* tetragonal ADA (ammonium dihydrogen arsenate), hole transport: HSE06 with spin–orbit coupling (remark: The holes are so heavy that they may hop rather than move in bands, which the calculation assumes) 900 K Seebeck coefficient when doped to 1e+18 carriers per cubic centimeter 872 uV/K, 900 K Seebeck coefficient when doped to 1e+19 carriers per cubic centimeter 673 uV/K, 900 K Seebeck coefficient when doped to 1e+20 carriers per cubic centimeter 475 uV/K, 900 K Seebeck coefficient when doped to 1e+21 carriers per cubic centimeter 275 uV/K
* orthorhombic antimony trioxide (space group Pccn, no. 56), point defect O_i, growth conditions most conducive to defect formation: r2SCAN with HSE06 band edges (remark: further charges may be stable) formation energy (charge 0, Fermi level at VBM) 1.34 eV, formation energy (charge -2, Fermi level at VBM) 4.37 eV
* CuC2N2S2 (space group P-1, no. 2): PBEsol (remark: not the ground state) net magnetic moment μ 0.14 μB/atom
* Gd2RuB6 (space group Pbam): r²SCAN elastic stiffness C44 181 GPa, elastic stiffness C55 188 GPa, elastic stiffness C66 196 GPa
* ordered Hg0.5Cd0.5Te (space group P3m1, no. 156): r2SCAN+rVV10 ΔE_hull 9 meV per atom, E_coh 2.10 eV/atom, ρ_calc 6.80 g/cm^3, SOC-corrected formation energy -0.334 eV/atom
* PdCuIn4 (space group I422, no. 97): r²SCAN reflectance at 450 nm 69 %, reflectance at 550 nm 69 %, reflectance at 633 nm 69 %, reflectance at 650 nm 70 %
* Hf3N4 (hafnium(IV) nitride) (space group I-43d, no. 220): HSE06 theoretical smallest direct band-gap energy E_g,dir 2.99 eV, ρ_calc 9.11 g/cm^3; vs experiment: Hf3N4 (cubic (c-Hf3N4), I-43d): density 13.06 g/cm³; Hf3N4 (cubic Th3P4 type, I-43d): band gap 1.8 eV (nearly direct; spectroscopy combined with theory, soft X-ray spectroscopy)
* RbBaBr3 (space group R3c): HSE06 theoretical band-gap energy 5.69 eV
* Ba2CaB6O12 (space group R-3c, no. 167), calculated at 300 K: r²SCAN C_V per unit volume 1.99 MJ/(m³ K)
* Pd2AgHg (space group I4/mmm), (100) surface: r²SCAN electron work function 4.65 eV
* Na4VO4(OH) (space group Pnma, no. 62): r²SCAN maximum phonon wavenumber 3777 cm⁻¹, first moment of the normalized phonon density of states 429 cm⁻¹, Debye temperature from the mean phonon frequency 824 K, largest frequency gap in the phonon band structure 2852 cm⁻¹, ZPE 79.8 meV per atom, c_V(298 K) 0.946 kJ/(kg K)
* Zr4C5 (space group I4/m), on the lattice of Ti4C5: HSE06 mean density of states in a window of roughly ±0.2 eV centred on E_F 0.258 states/eV per atom
* LaYO4 (space group P1, no. 1), under biaxial strain of +4.5% in the (010) plane, other dimensions fixed: PBEsol static k value 22.5
* BaMnNiSbAs (space group C222_1, no. 20): r²SCAN volume 23.6 Å^3/atom
* C13H10CuN2O4 (space group P2_1, no. 4): r2SCAN+rVV10 absolute difference between majority- and minority-spin VBM energies 0.15 eV, fully spin-polarised energy range at the bottom of the conduction band 1.57 eV
* Sr6NiIn2 (space group P-62m, no. 189): r²SCAN shear modulus μ 9 GPa, tensile modulus 23 GPa
* ScAl2N3 (space group I-4m2, no. 119), uniaxially strained by -1.5% along [100]: r²SCAN volume 11.6 Å^3/atom
* Fe3CoPd2Ni6 (space group Pm), neutral Ni-on-Pd antisite (next to 2 Co, 4 Fe, 4 Ni and 2 Pd), 24-atom cell, from the pure elements: PBEsol E_f -0.12 eV
* ScI3 (scandium iodide) (space group R-3, no. 148), ε_biax = -3% in the (0001) plane: LDA volume 33.2 Å^3/atom
* Ca2Rh3Cu (space group R-3m): vdW-DF-cx (remark: doubtful: it includes the strain energy of another functional's geometry) heat of formation -0.35 eV/atom
* Ca3Ni2O6 (space group I4/mmm, no. 139): r2SCAN+U mean net atomic charge of Ca from Bader analysis 1.59 e, mean net atomic charge of Ni from Bader analysis 1.36 e, mean net atomic charge of O from Bader analysis -1.25 e
* C6S4I4 (space group P-1): r2SCAN+rVV10 heat of formation 0.46 eV/atom
* BaMg2Sb2 (space group P-3m1): r2SCAN+rVV10 volume 32.1 Å^3/atom; vs experiment: volume 31.92 Å³/atom (diffraction)
* In3AlAs3Sb (space group R3m, no. 160): SCAN (remark: doubtful: it includes the strain energy of another functional's geometry) heat of formation -0.29 eV/atom